DFT results

crystal, space group, case, functional, remark, result, experiment
calcium cadmium oxide (CaCdO2), "R-3m, rhombohedral", -, r²SCAN, -, volume 13.3 Å3/atom, -
WPtNi6, P4/mmm, -, HSE, -, "near-Fermi-level density of states (DOS, window half-width ≈ 0.2 eV) 0.333 states/eV per atom", -
Y2ScN3, C2/c, -, HSE, -, theoretical bandgap energy 1.00 eV, -
GaInRb2As2O, "Cm, monoclinic", -, GGA-PBEsol, -, theoretical bandgap energy 0.89 eV, -
hafnium zinc nitride (Hf2ZnN), "R-3m, rhombohedral", -2.4% biaxial strain parallel to (0001), r2SCAN+D3(BJ)-ATM, -, "near-Fermi-level density of states (DOS, window half-width ≈ 0.2 eV) 0.371 states/eV per atom; Fermi-surface average of vF 4.985 10⁵ m/s; strain energy per atom 17.43 meV atom⁻¹; ⟨σ∥⟩ (tension positive) -7.719 GPa", -
calcium copper aluminum germanide (Ca2CuAl4Ge2), "I4/mmm, tetragonal", -, r²SCAN, "metallic, and in good metals electrons carry most of the heat", Pugh's ratio B/G 1.56; P-wave velocity VP 5.81 km s⁻¹; shear wave velocity 3.41 km s⁻¹; average elastic wave velocity vm 3.78 km s⁻¹; Debye temperature 419 K; minimum lattice thermal conductivity κ_min 0.97 W/(m K), -
Ga2SeS, P-3m1, -, HSE, -, theoretical minimum direct band gap 2.26 eV; theoretical band gap with SOC 2.12 eV, -
chalcopyrite cadmium germanium diarsenide, "I-42d, tetragonal", -, HSE, -, theoretical bandgap energy 0.45 eV, "band gap = 0.53 eV (chalcopyrite, 298 K)"
C16H6S6, "C2/c, monoclinic", under 0.5 GPa, r2SCAN+D4, -, volume 12.2 Å3/atom, "C16H6S6 (C2/c) at ambient pressure: volume = 12.73 Å³/atom (160 K, diffraction)"
Tl3TaS4, I-43m, -, r2SCAN+rVV10 and r2SCAN, -, Fröhlich coupling constant α for holes 3.00; hole polaron binding energy 55 meV; m* (hole polaron) 2.2 m₀; mean LO phonon frequency ωLO 18 meV, -
NiCoPt2Fe10Mn2, "Imm2, orthorhombic", -, r²SCAN, -, mean nearest-neighbour (NN) distance of nickel for a coordination number of 8 2.472 Å, -
germanium-III, -, -1.5% biaxial strain parallel to (001), GGA-PBEsol, without LO-TO splitting, highest Γ-point phonon frequency 292 cm⁻¹, "unstrained Ge (diamond, Fd-3m): highest zone-centre phonon = 300.7 cm⁻¹ (single crystal, 298 K, Raman scattering)"
CdHgZn2S4, Pm, "Al substituting for Cd, 1 in 4", HSE, doubtful: it includes the strain energy of another functional's geometry, substitution energy 0.07 eV, -
BiCmCl6, "C2, monoclinic", -, r2SCAN+rVV10, -, total magnetic moment 7 μB per formula unit; magnetisation μ0M 0.33 T, -
Tc3Se4I, "P2_1/c, monoclinic", "fluorine-for-iodine substitution, at the defect's most favorable μ limit", r2SCAN+rVV10 with HSE06 band edges, -, energy of formation for net charge 0 with the electron chemical potential at the VBM 0.73 eV; energy of formation for net charge -2 with the electron chemical potential at the VBM 4.24 eV, -
Na2ZnSe2, Ibam, -, r²SCAN, -, Zn NQCC (absolute value) 1.76 MHz; highest NQR transition frequency for Zn 0.468 MHz; principal EFG component Vzz at the Se site -13.9 ×10²¹ V/m²; EFG asymmetry parameter η at the Se site 0.28, -